compound; symmetry; case; functional; remark; result; experimental value
Sn-ended 211 MAX-type Zr2SnC (0001) with a Ni (001) overlayer; -; -; r2SCAN+rVV10; -; interfacial spacing d 2.03 angstrom; -
Ca3PBr3; Pm-3m; -1.5% uniaxial strain along [001], other dimensions held; HSEsol; -; calculated direct band gap 2.438 eV; -
TiS3; P21/m; -; r2SCAN+rVV10; -; "rigidity modulus 27.5 GPa; modulus of elasticity 68.4 GPa; ν 0.24; mass per unit volume 3.22 g/cm³; hydrostatic bulk modulus 39.2 GPa; universal elastic anisotropy (AU) 2.8"; density = 3.22 g/cm³ (pycnometry)
Zn6S5Te; R3; neutral Zn vacancy (site 1 of 4), 24-atom cell; DFT-HSE06; doubtful: the moment doesn't fit the electron count, so bands are partly filled on this k-mesh; "calculated largest energy gap near the Fermi level 2.087 eV; calculated E_LUMO − E_HOMO 0.000 eV; total spin magnetic moment of the cell 1 μB; maximum site-projected spin moment 0.390 μB"; -
a-Se0.76S0.14Si0.1; -; -; DFT-r2SCAN; a learned potential made the glass; static relative permittivity εr 6.70; -
GaMoO4F; P4/nmm; -; r2SCAN shifted to the HSE06 gap; -; "direct-transition absorption onset at α = 1 × 10⁴ cm⁻¹ 4.98 eV; calculated blueshift of the absorption onset from the bandgap 0.51 eV; direct-transition absorption onset at α = 10 × 10⁴ cm⁻¹ 5.25 eV; direct optical absorption coefficient α at λ = 589 nm 0.00 per μm; maximum theoretical PV efficiency for a 0.5-micrometer-thick absorber (direct absorption only) 0.0 %"; -
Cr3RuN; Pm-3m; -; DFT-r2SCAN; -; "Cr 3d projected DOS at the Fermi level (states/eV per Cr atom) 0.94; Ru 4d projected DOS at the Fermi level (states/eV per Ru atom) 1.42; N 2p projected DOS at the Fermi level (states/eV per N atom) 0.12"; -
BaPt2Ga2; P4/nmm; neutral vacancy on the gallium sublattice (5-fold site), 30-atom cell; DFT-r2SCAN; -; electronic density of states near the Fermi level (within about 0.4 eV) 0.485 states/eV per atom; -
RbAlS2; Ama2; -; HSE06+BSE; -; index of refraction at 589 nm (excitons included) 1.987; -
Mg2CdPuO6; R3; -; r2SCAN+U; -; local magnetic moment on Pu 2.20 μB; -
AgBC4N4; P-43m; yttrium on the silver site, 1 in 4; DFT-HSE06; -; "calculated largest energy gap near the Fermi level 4.258 eV; calculated E_LUMO − E_HOMO 0.804 eV; total spin magnetic moment of the cell 2 μB; maximum site-projected spin moment 0.610 μB"; -
LuNi; Pnma; -; DFT (LDA); -; electronic density of states near the Fermi level (within about 0.2 eV) 0.641 states/eV per atom; -
stibnite Sb2S3; Pnma; native sulfur interstitial, in the growth that favours it most; r2SCAN+rVV10 with HSE06 band edges; further charges may be stable; formation energy with the Fermi level at midgap 0.99 eV; -
Ca4Rh7Bi6; Im-3m; -; DFT-r2SCAN; -; "average Bader volume of Ca 13.1 Å^3; average Bader volume of Rh 21.4 Å^3; average Bader volume of Bi 25.9 Å^3"; -
Lu2WO6; P212121; fluorine on the oxygen site, site 4a at 0.09 0.84 0.03, in the growth that favours it most; r2SCAN with HSE06 band edges; further charges may be stable; "energy of formation for net charge +1 with the electron chemical potential at the VBM -3.08 eV; energy of formation for net charge 0 with the electron chemical potential at the VBM 0.96 eV; energy of formation for net charge -1 with the electron chemical potential at the VBM 6.73 eV"; -
HfZrZn; I4mm; -; DFT-r2SCAN; -; "real permittivity ε′ at 633 nm 5.9; Im(ε) at 633 nm 27"; -
B2 HfRu; Pm-3m; -; DFT (LDA); -; formation enthalpy -0.78 eV per atom; formation enthalpy = -184 kJ/mol (by calorimetry)
CoAuZn6; C2/m; -; DFT-r2SCAN; -; "convex hull distance ΔE_hull 79 meV/atom; atomization energy per atom 2.17 eV per atom; mass per unit volume 9.48 g/cm³; formation enthalpy with spin-orbit coupling -0.051 eV per atom"; -
a-Zn0.42Sn0.27W0.18Si0.13Ox; -; -; r2SCAN+rVV10; a learned potential made the glass; "harmonic cV at 100 K 0.184 J/(g K); harmonic cV at 150 K 0.264 J/(g K); harmonic cV at 200 K 0.325 J/(g K); harmonic cV at 250 K 0.372 J/(g K); harmonic cV at room temperature 0.407 J/(g K); harmonic cV at 400 K 0.455 J/(g K)"; -
TiCoNiSn; F-43m; 119Sn Mössbauer spectrum; DFT-r2SCAN; -; "Sn isomer shift relative to CaSnO3 or SnO2 1.18 mm/s; electric quadrupole splitting at the tin nucleus 0.12 mm/s; principal EFG component Vzz at the Sn site -1.45 ×10²¹ V/m²; ηQ(Sn) 0.00"; -
ordered Zr0.5Ti0.5N(10-11); R-3m; Zr termination above N; DFT-r2SCAN; -; vacuum work function 3.45 eV; -
Rb2LaPuTe4; P2/m; -; r2SCAN+rVV10; -; "mh* (∥ b) 0.22 m_e; hole effective mass mh* at 7° from [100] 0.90 m_e; hole effective mass at 7° from the normal to the ab plane 3.7 m_e"; -
Cs3K3HgCl8; R-3m; -; r2SCAN+rVV10; -; "convex hull distance ΔE_hull 50 meV/atom; atomization energy per atom 3.08 eV per atom; mass per unit volume 3.06 g/cm³; formation enthalpy with spin-orbit coupling -1.989 eV per atom"; -
dolomite-type BaTi(BO3)2; R-3; -; DFT-r2SCAN; -; net spin moment 0.00 μ_B/atom; -